Laboratory data

compound & method & conventional cell volume [Å³] \\
\hline
Ni3P (I-4, Z = 8, diffraction) & experiment & 351.2 \\
Pa (α, body-centred tetragonal, I4/mmm, 2 atoms per cell, 298 K, X-ray diffraction) & experiment & 50.03 \\
NaBiO2 (C2/c, 16 atoms per cell, diffraction) & experiment & 249.6 \\
Mn6Ni16Ge7 (Mg6Cu16Si7 type, Fm-3m, 116 atoms per cell, x-ray diffraction) & experiment & 1485 \\
C3Br (Fdd2, Z = 48, 150 K, diffraction) & experiment & 3702 \\
LiCeP4O12 (C2/c, 72 atoms per cell, 298 K, diffraction) & experiment & 927.9 \\
Na3SbSe4 (cubic, I-43m, Z = 2, synchrotron powder XRD) & experiment & 422 \\
CoNi2S4 (siegenite, spinel type, Fd-3m, 56 atoms per cell) & experiment & 838.6 \\
C4H11O4N (P21, Z = 4, 103 K, diffraction) & experiment & 616.9 \\
K2Ni2S3O12 (P213, 76 atoms per cell, diffraction) & experiment & 953.6 \\
K2UO4 (K2NiF4 type, I4/mmm, 14 atoms per cell) & experiment & 246.6 \\
KNbO3 (tetragonal, P4mm, 5 atoms per cell) & experiment & 64.91 \\